| formula | space group | lab value | theory | net spin moment [Bohr magnetons per atom] |
|---|---|---|---|---|
| Mn3AlC | Pm-3m | saturation moment per atom = 0.75 μB (cubic perovskite) | GGA-PBEsol | 0.74 |
| Y3Pd | Pnma | - | r²SCAN | 0.18 |
| M'-type GdTaO4 | - | GdTaO4 (C2/c): saturation moment per atom = 1.147 μB (powder, saturating magnetisation at 2 K and 9 T) | PBEsol+SOC | 1.16 |
| FeSnF6 | P-1 | - | r2SCAN+U | 0.00 |